First-principles data

Hf2O(AsO4)2 (C2/m, no. 12), temperature: 300
functional: Boltzmann equation in PET-MAD, on a structure that the potential relaxed and DFT didn't
share of the lattice thermal conductivity that is tunnelling between modes at 300 K by the Boltzmann equation in a learned potential: 10.27 %
share of the heat-carrying phonons' scattering that is by four-phonon collisions at 300 K by the Boltzmann equation in a learned potential: 14.2 %
free path beyond which half of the heat is carried at 300 K by the Boltzmann equation in a learned potential: 18.9 nm
lattice thermal conductivity along a at 300 K by the Boltzmann equation in a learned potential: 2.64 W/(m K)
lattice thermal conductivity along b at 300 K by the Boltzmann equation in a learned potential: 5.08 W/(m K)
lattice thermal conductivity along c at 300 K by the Boltzmann equation in a learned potential: 2.26 W/(m K)

Ca6GaN5 (C2), temperature: 300
functional: Boltzmann equation in PET-MAD, on a structure that the potential relaxed and DFT didn't
share of the lattice thermal conductivity that is tunnelling between modes at 300 K by the Boltzmann equation in a learned potential: 20.23 %
share of the heat-carrying phonons' scattering that is by four-phonon collisions at 300 K by the Boltzmann equation in a learned potential: 5.3 %
free path beyond which half of the heat is carried at 300 K by the Boltzmann equation in a learned potential: 15.4 nm
lattice thermal conductivity along a at 300 K by the Boltzmann equation in a learned potential: 2.69 W/(m K)
lattice thermal conductivity along b at 300 K by the Boltzmann equation in a learned potential: 2.91 W/(m K)
lattice thermal conductivity along c at 300 K by the Boltzmann equation in a learned potential: 3.61 W/(m K)

magnesium nickel oxide MgNiO2 (P4/mmm, no. 123), temperature: 300
functional: Boltzmann equation in PET-OMat, on a structure that the potential relaxed and DFT didn't
share of the lattice thermal conductivity that is tunnelling between modes at 300 K by the Boltzmann equation in a learned potential: 1.08 %
share of the heat-carrying phonons' scattering that is by four-phonon collisions at 300 K by the Boltzmann equation in a learned potential: 7.9 %
free path beyond which half of the heat is carried at 300 K by the Boltzmann equation in a learned potential: 193.6 nm
lattice thermal conductivity along a at 300 K by the Boltzmann equation in a learned potential: 32.80 W/(m K)
lattice thermal conductivity along b at 300 K by the Boltzmann equation in a learned potential: 32.80 W/(m K)
lattice thermal conductivity along c at 300 K by the Boltzmann equation in a learned potential: 30.58 W/(m K)

Pt3SnO8 (R-3m), temperature: 300
functional: Boltzmann equation in PET-MAD, on a structure that the potential relaxed and DFT didn't
share of the lattice thermal conductivity that is tunnelling between modes at 300 K by the Boltzmann equation in a learned potential: 0.72 %
share of the heat-carrying phonons' scattering that is by four-phonon collisions at 300 K by the Boltzmann equation in a learned potential: 3.0 %
free path beyond which half of the heat is carried at 300 K by the Boltzmann equation in a learned potential: 187.9 nm
lattice thermal conductivity along a at 300 K by the Boltzmann equation in a learned potential: 49.09 W/(m K)
lattice thermal conductivity along b at 300 K by the Boltzmann equation in a learned potential: 49.09 W/(m K)
lattice thermal conductivity along c at 300 K by the Boltzmann equation in a learned potential: 43.07 W/(m K)

SrBeF4 (I41/a), temperature: 300
functional: Boltzmann equation in PET-MAD, on a structure that the potential relaxed and DFT didn't
share of the lattice thermal conductivity that is tunnelling between modes at 300 K by the Boltzmann equation in a learned potential: 12.50 %
share of the heat-carrying phonons' scattering that is by four-phonon collisions at 300 K by the Boltzmann equation in a learned potential: 8.6 %
free path beyond which half of the heat is carried at 300 K by the Boltzmann equation in a learned potential: 10.4 nm
lattice thermal conductivity along a at 300 K by the Boltzmann equation in a learned potential: 3.15 W/(m K)
lattice thermal conductivity along b at 300 K by the Boltzmann equation in a learned potential: 3.15 W/(m K)
lattice thermal conductivity along c at 300 K by the Boltzmann equation in a learned potential: 2.13 W/(m K)

magnesium zinc fluoride Mg2ZnF6 (P-31m, no. 162), temperature: 300
functional: Boltzmann equation in PET-MAD, on a structure that the potential relaxed and DFT didn't
share of the lattice thermal conductivity that is tunnelling between modes at 300 K by the Boltzmann equation in a learned potential: 7.00 %
share of the heat-carrying phonons' scattering that is by four-phonon collisions at 300 K by the Boltzmann equation in a learned potential: 7.0 %
free path beyond which half of the heat is carried at 300 K by the Boltzmann equation in a learned potential: 17.6 nm
lattice thermal conductivity along a at 300 K by the Boltzmann equation in a learned potential: 8.08 W/(m K)
lattice thermal conductivity along b at 300 K by the Boltzmann equation in a learned potential: 8.08 W/(m K)
lattice thermal conductivity along c at 300 K by the Boltzmann equation in a learned potential: 7.05 W/(m K)

iron ruthenium phosphide FeRuP8 (P2/m, no. 10), temperature: 300
functional: Boltzmann equation in PET-MAD, on a structure that the potential relaxed and DFT didn't
share of the lattice thermal conductivity that is tunnelling between modes at 300 K by the Boltzmann equation in a learned potential: 0.47 %
share of the heat-carrying phonons' scattering that is by four-phonon collisions at 300 K by the Boltzmann equation in a learned potential: 4.0 %
free path beyond which half of the heat is carried at 300 K by the Boltzmann equation in a learned potential: 68.2 nm
lattice thermal conductivity along a at 300 K by the Boltzmann equation in a learned potential: 27.41 W/(m K)
lattice thermal conductivity along b at 300 K by the Boltzmann equation in a learned potential: 32.08 W/(m K)
lattice thermal conductivity along c at 300 K by the Boltzmann equation in a learned potential: 28.51 W/(m K)

BaSrCu12O8 (P21), temperature: 300
functional: Boltzmann equation in PET-MAD, on a structure that the potential relaxed and DFT didn't
share of the lattice thermal conductivity that is tunnelling between modes at 300 K by the Boltzmann equation in a learned potential: 65.71 %
share of the heat-carrying phonons' scattering that is by four-phonon collisions at 300 K by the Boltzmann equation in a learned potential: 19.7 %
free path beyond which half of the heat is carried at 300 K by the Boltzmann equation in a learned potential: 2.6 nm
lattice thermal conductivity along a at 300 K by the Boltzmann equation in a learned potential: 0.51 W/(m K)
lattice thermal conductivity along b at 300 K by the Boltzmann equation in a learned potential: 0.65 W/(m K)
lattice thermal conductivity along c at 300 K by the Boltzmann equation in a learned potential: 0.65 W/(m K)

rhombohedral LaAlO3 (R-3c, no. 167), temperature: 300
functional: Boltzmann equation in PET-MAD, on a structure that the potential relaxed and DFT didn't
share of the lattice thermal conductivity that is tunnelling between modes at 300 K by the Boltzmann equation in a learned potential: 6.88 %
share of the heat-carrying phonons' scattering that is by four-phonon collisions at 300 K by the Boltzmann equation in a learned potential: 7.4 %
free path beyond which half of the heat is carried at 300 K by the Boltzmann equation in a learned potential: 5.4 nm
lattice thermal conductivity along a at 300 K by the Boltzmann equation in a learned potential: 11.65 W/(m K)
lattice thermal conductivity along b at 300 K by the Boltzmann equation in a learned potential: 11.65 W/(m K)
lattice thermal conductivity along c at 300 K by the Boltzmann equation in a learned potential: 13.12 W/(m K)
experiment: thermal conductivity = 9 W/(m K) (295 K), thermal conductivity = 11.5 W/(m K) (295 K, dc heated bar)

potassium sodium phosphide KNa2P (Fm-3m, no. 225), temperature: 300
functional: Boltzmann equation in PET-MAD, on a structure that the potential relaxed and DFT didn't
share of the lattice thermal conductivity that is tunnelling between modes at 300 K by the Boltzmann equation in a learned potential: 15.90 %
share of the heat-carrying phonons' scattering that is by four-phonon collisions at 300 K by the Boltzmann equation in a learned potential: 17.6 %
free path beyond which half of the heat is carried at 300 K by the Boltzmann equation in a learned potential: 5.7 nm
lattice thermal conductivity along a at 300 K by the Boltzmann equation in a learned potential: 1.20 W/(m K)
lattice thermal conductivity along b at 300 K by the Boltzmann equation in a learned potential: 1.20 W/(m K)
lattice thermal conductivity along c at 300 K by the Boltzmann equation in a learned potential: 1.20 W/(m K)